Simulation summary

NiCoSe2 [P4/nmm], double counting: fixed, kelvin: 600 by PBEsol+DMFT at 600 K with a fixed double counting, paramagnetic -> paramagnet's gap by DMFT 0.0 eV, mass enhancement by DMFT 1.5, electronic heat capacity coefficient γ by DMFT, per formula unit 17.5 mJ/(mol K²), paramagnet's largest lasting local moment along one axis by DMFT 0.5 μB, largest instantaneous local moment along one axis by DMFT 1.60 μB
HgPdV<sub>2</sub>S<sub>4</sub> [C2/m], double counting: fixed, kelvin: 600 by PBEsol+DMFT at 600 K with a fixed double counting, paramagnetic -> paramagnet's gap by DMFT 0.0 eV, mass enhancement by DMFT 1.3, electronic heat capacity coefficient γ by DMFT, per formula unit 15.0 mJ/(mol K²), paramagnet's largest lasting local moment along one axis by DMFT 0.3 μB, largest instantaneous local moment along one axis by DMFT 1.86 μB
Mn5O8 [R-3m], double counting: following, kelvin: 600 by PBEsol+DMFT at 600 K, paramagnetic (remark: probably too wide) -> paramagnet's gap by DMFT 2.6 eV
PdSnF<sub>6</sub> [I4/m], double counting: following, kelvin: 600 by PBEsol+DMFT at 600 K, paramagnetic -> paramagnet's gap by DMFT 4.6 eV, paramagnet's largest lasting local moment along one axis by DMFT 1.9 μB, largest instantaneous local moment along one axis by DMFT 1.90 μB
AcTiO<sub>3</sub> [R-3c], double counting: following, kelvin: 600 by PBEsol+DMFT at 600 K, paramagnetic -> paramagnet's gap by DMFT 0.0 eV, mass enhancement by DMFT 2.0, electronic heat capacity coefficient γ by DMFT, per formula unit 10.8 mJ/(mol K²), paramagnet's largest lasting local moment along one axis by DMFT 0.5 μB, largest instantaneous local moment along one axis by DMFT 1.35 μB
CsNbI<sub>3</sub> [P6<sub>3</sub>/mmc], u: 3.6, double counting: following, kelvin: 600 by PBEsol+DMFT at 600 K with U = 3.6 eV, paramagnetic -> paramagnet's gap by DMFT 0.0 eV, paramagnet's largest lasting local moment along one axis by DMFT 2.3 μB, largest instantaneous local moment along one axis by DMFT 2.58 μB
Ba<sub>4</sub>Ti<sub>2</sub>O<sub>7</sub> [C2/m], double counting: fixed, kelvin: 600 by PBEsol+DMFT at 600 K with a fixed double counting, paramagnetic -> paramagnet's gap by DMFT 0.0 eV, paramagnet's largest lasting local moment along one axis by DMFT 0.2 μB, largest instantaneous local moment along one axis by DMFT 1.32 μB
cubic perovskite strontium manganese trioxide, double counting: following, kelvin: 600 by PBEsol+DMFT at 600 K with no U on the anions, paramagnetic -> paramagnet's gap by DMFT 0.6 eV, paramagnet's largest lasting local moment along one axis by DMFT 2.7 μB, largest instantaneous local moment along one axis by DMFT 2.95 μB; vs experimental value: SrMnO3 (4H hexagonal perovskite, P63/mmc): band gap 2.5 eV (film, UV-Vis transmission)
TiFeAs [Pnma], double counting: fixed, kelvin: 600 by PBEsol+DMFT at 600 K with a fixed double counting, paramagnetic -> paramagnet's gap by DMFT 0.0 eV, mass enhancement by DMFT 2.6, electronic heat capacity coefficient γ by DMFT, per formula unit 35.2 mJ/(mol K²), paramagnet's largest lasting local moment along one axis by DMFT 1.3 μB, largest instantaneous local moment along one axis by DMFT 2.05 μB
Cs<sub>3</sub>Co<sub>4</sub>Se<sub>4</sub>Cl<sub>2</sub> [I4/mmm], double counting: following, kelvin: 600 by PBEsol+DMFT at 600 K, paramagnetic -> paramagnet's gap by DMFT 0.0 eV, paramagnet's largest lasting local moment along one axis by DMFT 2.1 μB, largest instantaneous local moment along one axis by DMFT 2.28 μB
AcNi<sub>4</sub>Pb [Cmmm], double counting: fixed, kelvin: 600 by PBEsol+DMFT at 600 K with a fixed double counting, paramagnetic -> paramagnet's gap by DMFT 0.0 eV, mass enhancement by DMFT 1.4, electronic heat capacity coefficient γ by DMFT, per formula unit 15.8 mJ/(mol K²), paramagnet's largest lasting local moment along one axis by DMFT 0.1 μB, largest instantaneous local moment along one axis by DMFT 1.01 μB
Li3Mo3O8 [R3m], double counting: following, kelvin: 600 by PBEsol+DMFT at 600 K, paramagnetic -> paramagnet's gap by DMFT 0.0 eV, mass enhancement by DMFT 1.4, electronic heat capacity coefficient γ by DMFT, per formula unit 45.6 mJ/(mol K²), paramagnet's largest lasting local moment along one axis by DMFT 0.3 μB, largest instantaneous local moment along one axis by DMFT 1.61 μB
cobalt(I) chloride (CoCl) [P6<sub>3</sub>/mmc], u: 4.5, double counting: following, kelvin: 600 by PBEsol+DMFT at 600 K with U = 4.5 eV, paramagnetic -> paramagnet's gap by DMFT 1.4 eV, paramagnet's largest lasting local moment along one axis by DMFT 1.9 μB, largest instantaneous local moment along one axis by DMFT 1.97 μB
PdF2 [I41/amd], double counting: following, kelvin: 600 by PBEsol+DMFT at 600 K, paramagnetic -> paramagnet's gap by DMFT 3.7 eV, paramagnet's largest lasting local moment along one axis by DMFT 1.9 μB, largest instantaneous local moment along one axis by DMFT 1.90 μB
Cu<sub>2</sub>ZnO<sub>4</sub> [Fd-3m], double counting: following, kelvin: 600 by PBEsol+DMFT at 600 K, paramagnetic -> paramagnet's gap by DMFT 2.3 eV, paramagnet's largest lasting local moment along one axis by DMFT 1.6 μB, largest instantaneous local moment along one axis by DMFT 1.69 μB
spinel Ni<sub>2</sub>CoS<sub>4</sub>, double counting: fixed, kelvin: 600 by PBEsol+DMFT at 600 K with a fixed double counting, paramagnetic -> paramagnet's gap by DMFT 0.0 eV, mass enhancement by DMFT 1.4, electronic heat capacity coefficient γ by DMFT, per formula unit 11.1 mJ/(mol K²), paramagnet's largest lasting local moment along one axis by DMFT 0.4 μB, largest instantaneous local moment along one axis by DMFT 1.61 μB; vs experimental value: Ni2CoS4 (spinel, Fd-3m): band gap 0 eV (metallic, no gap)